{"compound": "infinite-layer SrFeO2", "space_group": "P4/mmm", "method": "r2SCAN+rVV10", "density [g/cm³]": 5.37, "cohesive energy [eV/atom]": 5.43}
{"compound": "Sc3Al2C2O2N", "space_group": "R-3m", "method": "DFT-r2SCAN", "density [g/cm³]": 3.71, "energy above competing phases [meV/atom]": 35, "cohesive energy [eV/atom]": 6.44}
{"compound": "post-perovskite calcium iridate", "method": "DFT-r2SCAN", "density [g/cm³]": 8.24, "energy above competing phases [meV/atom]": -2, "cohesive energy [eV/atom]": 5.45, "states at Fermi level [per eV per atom]": 0.24}
{"compound": "Ca2PdTiO6", "space_group": "P2_1/c", "method": "DFT-r2SCAN", "density [g/cm³]": 4.87, "energy above competing phases [meV/atom]": 20, "cohesive energy [eV/atom]": 5.55}
{"compound": "KMnF4", "space_group": "Fdd2", "method": "DFT-r2SCAN", "density [g/cm³]": 3.30, "cohesive energy [eV/atom]": 4.21}
{"compound": "Fe3Cr3O8", "space_group": "C2/m", "method": "r2SCAN+U", "density [g/cm³]": 5.03, "energy above competing phases [meV/atom]": 7}
{"compound": "CsRb3Te2", "space_group": "P2_1/m", "method": "DFT-r2SCAN", "density [g/cm³]": 3.71, "energy above competing phases [meV/atom]": 5, "cohesive energy [eV/atom]": 2.46}
{"compound": "PtZnGa", "space_group": "Pnma", "method": "DFT-r2SCAN", "density [g/cm³]": 11.99, "energy above competing phases [meV/atom]": 18, "cohesive energy [eV/atom]": 3.88, "states at Fermi level [per eV per atom]": 0.23}
{"compound": "Tl2Hg2CdTe4", "space_group": "Cc", "method": "DFT-PBEsol", "density [g/cm³]": 8.41}
{"compound": "HgSi2O4", "space_group": "Imma", "method": "DFT-PBE", "density [g/cm³]": 4.54, "energy above competing phases [meV/atom]": 50, "cohesive energy [eV/atom]": 5.45}
{"compound": "Tl3WO3F3", "space_group": "R-3", "method": "r2SCAN+rVV10", "density [g/cm³]": 8.40, "energy above competing phases [meV/atom]": 9, "cohesive energy [eV/atom]": 4.75}
{"compound": "WSiC2", "space_group": "P3m1", "method": "DFT-r2SCAN", "density [g/cm³]": 8.421, "mean distance to the nearest neighbour [Å]": 1.933, "lattice constant a [Å]": 3.101, "lattice constant c [Å]": 5.586, "mean distance from the Si site to its 4 nearest neighbours [Å]": 1.895}
{"compound": "NaNbN2", "space_group": "R-3m", "method": "r2SCAN+rVV10", "density [g/cm³]": 5.06, "cohesive energy [eV/atom]": 5.41}
{"compound": "SrIn3Sn2", "space_group": "Cmmm", "method": "DFT-r2SCAN", "density [g/cm³]": 6.60, "energy above competing phases [meV/atom]": 112, "cohesive energy [eV/atom]": 2.81, "states at Fermi level [per eV per atom]": 0.47}
{"compound": "FrCuF3", "space_group": "C2/c", "method": "DFT-r2SCAN", "density [g/cm³]": 6.01, "energy above competing phases [meV/atom]": 5}
{"compound": "SrLaAuO4", "space_group": "I4mm", "method": "DFT-HSE06", "density [g/cm³]": 7.44, "energy above competing phases [meV/atom]": 261}
{"compound": "Co4H", "space_group": "P-3m1", "method": "DFT-r2SCAN", "density [g/cm³]": 8.84, "cohesive energy [eV/atom]": 4.20, "states at Fermi level [per eV per atom]": 0.66}
{"compound": "Ca2In5Si", "space_group": "P4/mmm", "method": "DFT-r2SCAN", "density [g/cm³]": 5.79, "energy above competing phases [meV/atom]": 157, "cohesive energy [eV/atom]": 2.89, "states at Fermi level [per eV per atom]": 0.51}
{"compound": "Ba2SnSbO6", "space_group": "Fm-3m", "method": "DFT-r2SCAN", "density [g/cm³]": 6.90, "cohesive energy [eV/atom]": 5.00, "states at Fermi level [per eV per atom]": 0.081}
{"compound": "Cr3Ga", "space_group": "Pm-3n", "method": "DFT-PBEsol", "density [g/cm³]": 8.042, "mean distance to the nearest neighbour [Å]": 2.334, "lattice constant a [Å]": 4.534, "mean distance from the Ga site to its 12 nearest neighbours [Å]": 2.535, "observed": "a = 4.652 Å"}
{"compound": "HfTiIr6B", "space_group": "P4/nmm", "method": "DFT-r2SCAN", "density [g/cm³]": 18.22, "energy above competing phases [meV/atom]": 2, "cohesive energy [eV/atom]": 7.50, "states at Fermi level [per eV per atom]": 0.35}
{"compound": "MgIn2S4", "space_group": "I-4", "method": "DFT-r2SCAN", "density [g/cm³]": 3.54, "observed": "MgIn2S4 (spinel, Fd-3m): density 4.132 g/cm³ (X-ray density)"}
{"compound": "BaAgP", "space_group": "P63/mmc", "method": "r2SCAN+rVV10", "density [g/cm³]": 5.95, "energy above competing phases [meV/atom]": -62, "cohesive energy [eV/atom]": 3.87}
{"compound": "RbY2H6", "space_group": "I4/mmm", "method": "DFT-PBE", "density [g/cm³]": 3.43, "energy above competing phases [meV/atom]": 105, "cohesive energy [eV/atom]": 2.97, "states at Fermi level [per eV per atom]": 0.25}